Simulation summary

Crystal, Symmetry, System, Functional, Result, experiment
trigonal YSc4AlN6, P3m1, -, hybrid DFT (HSE06), theoretical smallest direct gap 2.202 eV; shear modulus (Hill average) 147.9 GPa; Young's modulus (Hill average) 360.4 GPa; elastic constant C11 418.7 GPa; elastic constant C12 123.8 GPa; elastic constant C13 92.51 GPa, -
monoclinic AgAl2O3Br, Cm, -, DFT (r2SCAN), theoretical smallest direct gap 1.263 eV, -
triclinic Sb2SnSe5, P1, (001) plane strained biaxially by -0.8%, HISS, theoretical smallest direct gap 2.578 eV, -
monoclinic In2GaAlN4, Pm, -, HISS+SOC, theoretical smallest direct gap 2.414 eV, -
rhombohedral Ga3Al4P6As, R3m, (0001) plane strained biaxially by +2.4%, evGW0@PBEsol, theoretical smallest direct gap 2.202 eV, -
trigonal Ca3In3Si2TaO14, P321, -, DFT (r2SCAN), theoretical smallest direct gap 3.647 eV, -
rhombohedral CsBiS2, R3m, same cell size and shape as CsBiSe2, GW (G0W0 from r²SCAN), theoretical smallest direct gap 2.427 eV, "unstrained CsBiS2 (β, CsSbS2 type, P21/c): band gap = 1.43 eV"
KGa2F7, Cmmm, on the lattice of KSc2F7, DFT (r2SCAN), theoretical smallest direct gap 3.778 eV, -
rhombohedral YZnAsO, R-3m, -, LDA (VWN), theoretical smallest direct gap 0.694 eV, YZnAsO (P4/nmm): band gap = 1.9 eV (optical)
MgCdSSe, P3m1, at 4 GPa, DFT (LDA), theoretical smallest direct gap 1.493 eV, -
Li2InGaSe4, I-4, +3% uniaxial strain along [001], SOGGA11, theoretical smallest direct gap 2.797 eV, -
monoclinic Tl3TeBr, C2/m, (100) plane strained biaxially by +1.5%, evGW@r²SCAN, theoretical smallest direct gap 1.393 eV, -
ilmenite-type ZnSnO3, R-3, -1% uniaxial strain along [0001], PBE0@PBE, theoretical smallest direct gap 4.173 eV, "unstrained ZnSnO3 (R-3): optical gap = 3.7 eV (at an unstated temperature, by optical absorption)"
Ag2B2SeTe3, C2, +1.5% biaxial strain in the (001) plane, hybrid DFT (HSE06), theoretical smallest direct gap 1.846 eV, -
ScSe2, -, "(001) film, about 10 Å thick, with Te for the outermost Se", TASK, theoretical smallest direct gap 1.106 eV, -
triclinic C4H6Cl10Ge4, P-1, uniaxial [010] strain of -0.5%, DFT (LDA), theoretical smallest direct gap 4.008 eV, -